r2SCAN run on Ca₄In₃ (space group R3̄) finished: plasma frequency = 2.73 eV, rms Fermi velocity = 4.23 ×10⁵ m/s, resistivity times mean free path = 30.1 ×10⁻¹⁶ Ω m², lowest plasma frequency = 2.71 eV, highest plasma frequency = 2.74 eV, resistivity times mean free path along best axis = 30.1 ×10⁻¹⁶ Ω m²
r2SCAN run on TiVZn₄ (space group F4̄3m) finished: energy of formation = -0.19 eV/atom
r²SCAN+rVV10 run on CoP3 (space group Im-3) finished: energy of formation = -0.53 eV/atom; vs measured: formation enthalpy -204.6 kJ/mol, or -0.5301 eV/atom (298 K)
r2SCAN run on B₆O₁₈SnSr₇ (space group R3̄) finished: energy above hull = 0.0 meV/atom, cohesive energy = 6.21 eV/atom, density = 4.34 g/cm³, formation energy with spin-orbit coupling = -2.954 eV/atom
r2SCAN run on SmScO3 (space group Pnma), at 300 K finished: lattice thermal conductivity (a) = 4.4 W/(m K), lattice thermal conductivity (b) = 4.3 W/(m K), lattice thermal conductivity (c) = 4.9 W/(m K)
r²SCAN+rVV10 shifted to the HSE06 gap run on C₂₆H₄₂N₄ (space group P1̄) finished: refractive index at long wavelengths = 1.67, electronic permittivity = 2.80, refractive index at 589 nm = 1.70, birefringence at long wavelengths = 0.126, birefringence at 589 nm = 0.152, Abbe number = 33
r2SCAN run on ScRuSb2 (space group P4/nmm) finished: interband ε2 (0.5 eV) = 102, interband ε2 (0.75 eV) = 58, interband ε2 (1 eV) = 31, interband ε2 (1.25 eV) = 23, interband ε2 (1.5 eV) = 21, interband ε2 (2 eV) = 19
r2SCAN run on cubic double perovskite AlO₆SbSr₂, (111)-oriented surface, outermost layer half a layer of Al, subsurface SrO₃ finished: surface energy = 1.80 J/m2
r2SCAN run on C₃Sc₂Sn₃Zr₄ (space group C2/c) finished: mean Bader basin volume (Sc) = 10.8 Å³, mean Bader basin volume (Zr) = 14.3 Å³, mean Bader basin volume (Sn) = 30.3 Å³, mean Bader basin volume (C) = 15.9 Å³
r²SCAN+U run on BaBr₈K₂Pu (space group P2/m) finished: volume = 40.5 Å³/atom
r2SCAN run on InPd₂Th₂ (space group P4/mbm) finished: net moment = 0.00 μB/atom
LDA run on Mg2Ge (space group Pnma) finished: volume = 19.4 Å³/atom
r²SCAN+rVV10 run on Ge₂Sb₂Y₅ (space group Cmce) finished: states at the Fermi level per eV per atom of its element (Y 4d) = 1.23, states at the Fermi level per eV per atom of its element (Ge 4s) = 0.005, states at the Fermi level per eV per atom of its element (Ge 4p) = 0.087, states at the Fermi level per eV per atom of its element (Sb 5s) = 0.009, states at the Fermi level per eV per atom of its element (Sb 5p) = 0.070
HSE06 run on BaAgF4 (space group C2/c) finished: sizes of the largest moments within atomic spheres (Ag) = 0.59 μB, sizes of the largest moments within atomic spheres (F) = 0.11 μB
r²SCAN+rVV10 run on VN (100)/single-layer GeSe junction finished: unrelaxed work of separation = 0.912 J/m², spacing = 2.72 Å, work function of the contact = 3.80 eV, change of vacuum level on adding the sheet = -0.0719 eV
r²SCAN+U run on CuMn(SeO4)2 (space group C2/m) finished: Curie Weiss temperature = -53 K
r2SCAN run on Ga₂Ir₄MgMn (space group P4/mmm) finished: bulk modulus = 223 GPa
r²SCAN+rVV10 run on Ge₂S₃ (space group Pnma) finished: shear modulus = 18 GPa, Young's modulus = 46 GPa; vs measured: Ge2S3 (amorphous): shear modulus 10.46 GPa (glass, listed for glass transition range)
HSE06 run on wurtzite CdTe, biaxial ε_∥ = +1%, (112̄0) plane (remark: without LO-TO splitting) finished: top optical phonon = 137 cm-1; vs measured: unstrained CdTe (F-43m): highest zone-centre phonon 141 cm⁻¹ (Raman scattering)
WC run on GeSe₂ (space group P3₁21) finished: lowest optical phonon at the zone centre (negative if imaginary) = 22.67 cm⁻¹
HSE06 run on C₂H₈CdCl₂N₄S₂ (space group Pmn2₁) finished: calculated least direct gap = 4.84 eV, calculated band gap with spin-orbit coupling = 4.63 eV
r2SCAN run on SiTi₃ (space group Pmmn) finished: energy of formation = -0.48 eV/atom
r²SCAN+U run on CdCrGaO₄ (space group Imma) finished: mean spins with what they induce (Cr) = 3 μB
r2SCAN run on AuSn2As (space group R-3m), 119Sn Mössbauer spectrum finished: isomer shift against CaSnO3 or SnO2 (Sn) = 2.51 mm/s, quadrupole splitting (Sn) = 0.16 mm/s, field gradient Vzz (Sn) = -1.96 ×10²¹ V/m², field gradient's asymmetry (Sn) = 0.00